DFT results

Crystal, Symmetry, Functional, Result, measured
Cs3KTe2, P-4m2, r2SCAN+rVV10 shifted to the HSE06 gap, refractive index at long wavelengths 1.90; electronic permittivity 3.62; refractive index at 589 nm 2.02; birefringence at long wavelengths 0.001; birefringence at 589 nm 0.002; onset of direct absorption at 1 per μm 3.05 eV, -
thallium silver iridium chloride (Tl₂AgIrCl₆), #225, r2SCAN+rVV10 shifted to the HSE06 gap, refractive index at long wavelengths 2.21; electronic permittivity 4.88; refractive index at 589 nm 2.31; onset of direct absorption at 1 per μm 3.82 eV; theoretical onset above band gap 1.62 eV; onset of direct absorption at 10 per μm 4.05 eV, -
cesium mercury uranium chloride (Cs₂Hg₂UCl₆), #12, r2SCAN+rVV10 shifted to the HSE06 gap, refractive index at long wavelengths 1.80; electronic permittivity 3.23; refractive index at 589 nm 1.83; birefringence at long wavelengths 0.039; birefringence at 589 nm 0.046; Abbe number 29, -
K₃Yb(PO₄)₂, #12, r2SCAN shifted to the HSE06 gap, refractive index at long wavelengths 1.56; electronic permittivity 2.43; refractive index at 589 nm 1.57; birefringence at long wavelengths 0.016; birefringence at 589 nm 0.019; Abbe number 65, -
Ni2In-type CaF2, P63/mmc, r2SCAN shifted to the HSE06 gap, refractive index at long wavelengths 1.53; electronic permittivity 2.33; refractive index at 589 nm 1.53; birefringence at long wavelengths 0.046; birefringence at 589 nm 0.047; Abbe number 95, "CaF2 (Fm-3m): refractive index = 1.4338 (polycrystal, at 589 nm, 297 K, hot-pressed, 99.998% dense, spectrometer), size of the birefringence = 0.0025 (evaporated film, from columnar microstructure, optic axis normal to film); CaF2 (fluorite, Fm-3m): electronic permittivity = 2.05 (300 K, FT-IR reflectivity and transmittance with Lorentz fit)"
gadolinium gold sulfide (GdAuS₂), #166, r2SCAN+rVV10 shifted to the HSE06 gap, refractive index at long wavelengths 2.39; electronic permittivity 5.70; refractive index at 589 nm 2.54; birefringence at long wavelengths 0.298; birefringence at 589 nm 0.340; Abbe number 11, -
tantalum selenide (TaSe₂), #42, r2SCAN+rVV10 shifted to the HSE06 gap, refractive index at long wavelengths 4.59; electronic permittivity 21.1; refractive index at 589 nm 2.86; birefringence at long wavelengths 1.946; birefringence at 589 nm 0.547; onset of direct absorption at 1 per μm 0.59 eV, -
KH₃F₄, #167, r2SCAN shifted to the HSE06 gap, refractive index at long wavelengths 1.33; electronic permittivity 1.77; refractive index at 589 nm 1.33; birefringence at long wavelengths 0.043; birefringence at 589 nm 0.043; Abbe number 130, -
NpHIBr, R3m, r2SCAN+rVV10 shifted to the HSE06 gap, refractive index at long wavelengths 2.16; electronic permittivity 4.65; refractive index at 589 nm 2.23; birefringence at long wavelengths 0.052; birefringence at 589 nm 0.069; Abbe number 19, -
Li3TbY2S6, C2/m, r2SCAN shifted to the HSE06 gap, refractive index at long wavelengths 2.31; electronic permittivity 5.35; refractive index at 589 nm 2.43; birefringence at long wavelengths 0.089; birefringence at 589 nm 0.108; Abbe number 15, -
IrTa(PO₄)₃, #1, r2SCAN shifted to the HSE06 gap, refractive index at long wavelengths 1.90; electronic permittivity 3.61; refractive index at 589 nm 1.51; birefringence at long wavelengths 0.044; birefringence at 589 nm 0.198; onset of direct absorption at 1 per μm 1.69 eV, -
silver chromium fluoride (AgCrF₆), #2, r2SCAN+U shifted to the HSE06 gap, refractive index at long wavelengths 1.92; electronic permittivity 3.69; refractive index at 589 nm 2.12; birefringence at long wavelengths 0.201; birefringence at 589 nm 0.283; onset of direct absorption at 1 per μm 2.57 eV, -
CaPb2I6, R-3m, r2SCAN+rVV10 shifted to the HSE06 gap, refractive index at long wavelengths 2.31; electronic permittivity 5.31; refractive index at 589 nm 2.46; birefringence at long wavelengths 0.029; birefringence at 589 nm 0.043; Abbe number 11, -
cesium thulium beryllium selenide (CsTmBeSe₃), #11, r2SCAN+rVV10 shifted to the HSE06 gap, refractive index at long wavelengths 2.21; electronic permittivity 4.90; refractive index at 589 nm 2.32; birefringence at long wavelengths 0.098; birefringence at 589 nm 0.134; Abbe number 14, -